DFT (r2SCAN) predicts that Zr3TiN (space group C2/m) has a log moment slope with log volume of 2.67 and a hydrostatic bulk modulus of 111 GPa.

r2SCAN+SOC predicts that TlCuHfSe3 (space group Cmcm) (remark: The undoped crystal's own electrons and holes change the coefficient by 10 μV/K or more up to 10¹⁸ per cm³ at 600 K and up to 10¹⁹ at 900 K, and the second set's often at heavier doping and lower temperature too. Those values hang on the gap, and on giving electrons and holes the same relaxation time. r2SCAN usually makes a gap too narrow. HSE06 gives these bands a gap of 1.19 eV) has a undoped Seebeck coefficient (a, 600 K) of -83 μV/K, a undoped Seebeck coefficient (a, 900 K) of -91 μV/K, a undoped Seebeck coefficient (b, 600 K) of -740 μV/K, a undoped Seebeck coefficient (b, 900 K) of -559 μV/K, a undoped Seebeck coefficient (c, 600 K) of 520 μV/K and a undoped Seebeck coefficient (c, 900 K) of 398 μV/K.

r2SCAN+rVV10 gives ZnS(110) [F-43m] on top of CdZnTe2(100) [P-4m2] [zincblende (110)] a work of separation of 0.206 J/m², a shortest distance across of 2.72 Å and an interface dipole of 0.206 eV.

DFT (r2SCAN) predicts that BaAuSn2 (space group Cmcm) has an electrons per atom (filled shells, Sn 5p) of 3.1 and a band centre from the Fermi level (filled shells, Sn 5p) of -2.62 eV.

PBEsol+DMFT gives VAu2 (space group C2/m) a largest lasting moment of a d shell in the paramagnet of 1.337 μB, a largest instantaneous moment of a d shell of 2.326 μB and a mass enhancement of the quasiparticles of 2.221.

DFT (r2SCAN) gives YZr2Nb (space group P4/mmm) a nearest neighbours (Zr–Nb) of 2.95 Å and a nearest neighbours (Y–Zr) of 3.38 Å.

DFT-PBEsol gives substitutional Ga on the Cu site in CoPtPdCu (space group P4mm) (1/8 substitution) a density of states within about 0.4 eV of the Fermi level of 0.852 states/eV per atom, a spin polarisation near the Fermi level of -52.57 %, a net spin moment of the cell of 20.07 μB and a largest spin moment on one atom of 2.006 μB.

r2SCAN+SOC predicts that Fe2Pd6Ge (space group Fmmm) has a spin magnetisation of 0.70 T.

rVV10 gives Cu2MnIn (space group Fm-3m) an energy of formation of 0.12 eV per atom.

HSE06+BSE predicts that Al4TiSnO10 (space group Amm2) has a binding energy of the lowest direct exciton of 1.395 eV, an energy of the lowest bright exciton of 4.284 eV and a refractive index at 589 nm with excitons of 1.956.

DFT (r2SCAN) predicts that Sc8WN10 (space group C2/m) has a density of 5.14 g/cm³ and a cohesive energy of 6.49 eV/atom.

GW (G0W0 from PBEsol) gives M-carbon (C) a calculated smallest direct gap of 5.890 eV. As measured, C (diamond, Fd-3m) has a smallest direct gap of 7.4 eV (298 K).

r2SCAN+rVV10 gives SrMg2Sb2 (space group P-3m1) a mean Bader basin volume (Sr) of 20.9 Å³, a mean Bader basin volume (Mg) of 7.7 Å³ and a mean Bader basin volume (Sb) of 56.9 Å³.

DFT (r2SCAN) predicts that DyPd2Si2 (space group I4/mmm) has an energy of formation of -0.98 eV per atom.

HSE06+SOC predicts that free carriers (electrons) in C16H24AgKN4O12 (space group I4/m) (remark: The electrons are so heavy that they may hop rather than move in bands, which the calculation assumes) has a Seebeck coefficient at 900 K (doping 1e+18 per cm³) of -710 μV/K and a Seebeck coefficient at 900 K (doping 1e+19 per cm³) of -511 μV/K.

r2SCAN+rVV10 with HSE06 band edges gives antisite Sr on the Mg sublattice in SrMg2Bi2 (space group P-3m1) (at the allowed chemical potentials that minimize its formation energy) a formation energy with Fermi level at valence band top (charge 0) of 0.89 eV.

r2SCAN+rVV10 predicts that a CuAlTe2(110) [I-42d]/InAs(110) [F-43m] stack has a valence offset (film less substrate) of 0.30 eV.

DFT (r2SCAN) gives ScZnGaSn (space group Pmmm) a mean Bader basin volume (Sc) of 11.8 Å³, a mean Bader basin volume (Zn) of 17.5 Å³, a mean Bader basin volume (Ga) of 20.5 Å³ and a mean Bader basin volume (Sn) of 25.1 Å³.

DFT (r2SCAN) gives Mg2PdBi2 (space group Ibam) a states at Fermi level with spin-orbit coupling of 0.47 per eV per atom.

r2SCAN+rVV10 with HSE06 band edges gives Mg on Al's site in InAlSb2 (space group I-42d) (in the growth that favours it most) a formation energy with Fermi level in mid gap of 0.21 eV.

r2SCAN+rVV10 with HSE06 band edges gives Y on Rb's site in Rb2YScTe4 (space group P2/m) (site 1e at 0.5 0.5 0, in the growth that favours it most) a formation energy with Fermi level in mid gap of 1.09 eV.

rev-vdW-DF2 gives CsCl-type RuZr a volume of 17.2 Å³ per atom. Experimentally, it has a volume of 17.16 Å³/atom (diffraction).

DFT (r2SCAN) predicts that Zr2Zn3 (space group Fdd2) has a calculated band gap of 0.00 eV.

DFT (r2SCAN) gives CaHfCu4Al2 (space group P-6m2) a permittivity at 633 nm (ε1) of 0.52 and a permittivity at 633 nm (ε2) of 17.